Computed values

With r2SCAN, we obtain for Sr2InTiS5 (Cmc21, orthorhombic) a shortest Ti–S bond length of 2.35 Å, a shortest In–S bond length of 2.39 Å and a shortest Sr–S bond length of 2.95 Å.
With r2SCAN, we obtain for Ti4MnIn2Al (P4/mmm) a B0 of 102 GPa.
Calculations on PuI3 (Cmcm, orthorhombic) with r2SCAN+rVV10 yield an enthalpy of formation of -1.42 eV/atom. In the lab, it shows a formation enthalpy of -579.9 kJ/mol, or -1.503 eV/atom.
Calculations on Rb3NaNp2Se6 (C2/m, monoclinic) with r2SCAN+rVV10 yield an electron mass parallel to the a-axis of 26 m₀ and an electron mass parallel to the b-axis of 28 m₀.
Calculations on ZrPdAu2 (Pmmn, orthorhombic) with r2SCAN yield a calculated energy band gap of 0.00 eV.
With PBEsol, we obtain for Co3Zn2B2 (Cmmm) (no spin) (remark: doubtful: the average over energy may be far from the value at the Fermi level itself, and can even change the other way) a DOS within ~0.4 eV of EF of 0.801 states/eV per atom.
With r2SCAN+rVV10, we obtain for Ca6ZrSe8 (Fm-3m, cubic) a phonon free energy Fph(50 K) of 28 meV per atom, a phonon free energy Fph(100 K) of 24 meV per atom, a phonon free energy Fph(200 K) of 4 meV per atom, a phonon free energy Fph(298 K) of -27 meV per atom, a phonon free energy Fph(600 K) of -165 meV per atom and a phonon free energy Fph(1000 K) of -408 meV per atom.
Calculations on Cu2ZnSnS4 (P-42c) (at 300 K) with r2SCAN yield a κ_lat of 9.3 W m⁻¹ K⁻¹, a lattice thermal conductivity κ_pure of isotopically pure material of 9.4 W m⁻¹ K⁻¹, a κ_lat (grain size 100 nm) of 3.7 W m⁻¹ K⁻¹, a lattice thermal diffusivity of 4.9 mm²/s, a ρc_v of 1.91 MJ/(m³ K) and a heat-capacity-weighted anharmonic linewidth (% of frequency) of 2.0. In experiments on Cu2ZnSnS4 (I-4), the thermal conductivity is 5.1 W/(m K) (single crystal, 295 K, 3-omega method).